Simulation summary

CaAu5 in P6/mmm by r2SCAN → density ρ 13.75 g/cm3, decomposition energy (negative if stable) 10 meV per atom, E_coh 3.63 eV/atom, DOS at EF 0.29 per eV per atom
CsRbF2 in P4/mmm by PBEsol → G_Hill 12.33 GPa, E_VRH 32.15 GPa, highest phonon frequency at q = 0 for the cell used in the calculation 172.1 cm^-1, energy relative to the composition-weighted average of CsF and RbF in their Fm-3m forms 14.12 meV per atom, Poisson's ratio from the Hill-averaged bulk and shear moduli 0.303, longitudinal acoustic velocity (polycrystalline average) 3.167 km s⁻¹
Bi2O2(SeO3) in Aem2 by HSE06 → calculated minimum direct energy gap 3.99 eV
KCu8Se8 in P-3m1 by r2SCAN+rVV10 → E_f -0.30 eV/atom
BN (boron nitride) in P-6m2 by optB86b-vdW → E_f -1.35 eV/atom; vs experiment: BN (phase not stated): formation enthalpy -252.4 kJ/mol (298 K)
marcasite-type ruthenium diphosphide in Pnnm by r2SCAN (remark: doubtful) → reciprocal of the direction-averaged inverse hole effective mass 0.337 mₑ
MoSeS in Cm by r2SCAN+rVV10 → E_f -0.87 eV/atom
Rb2Ag7 in P-3m1 by r2SCAN → density ρ 7.24 g/cm3, decomposition energy (negative if stable) 130 meV per atom, E_coh 2.27 eV/atom, DOS at EF 0.30 per eV per atom
Ru4Pt5Pb in Cmmm by PBE → density ρ 16.76 g/cm3, decomposition energy (negative if stable) 49 meV per atom, E_coh 5.76 eV/atom, DOS at EF 0.76 per eV per atom
KNaH2O2 in Pm by PBEsol+D3(BJ) → electron band mass 0.47 mₑ
LaGaO3 (lanthanum gallium oxide) in R-3c, on the lattice of LaAlO3 by r2SCAN → calculated direct gap Eg,dir 5.080 eV; vs experiment: unstrained LaGaO3 (Pnma): band gap 4.4 eV
B2 LuCd by PBEsol → density ρ 10.13 g/cm3, average nearest-neighbor distance 3.128 angstrom, lattice constant a 3.612 angstrom, average distance from the Cd site to its 8 nearest neighbors 3.128 angstrom; vs experiment: a = 3.64 Å (CsCl type, 298 K)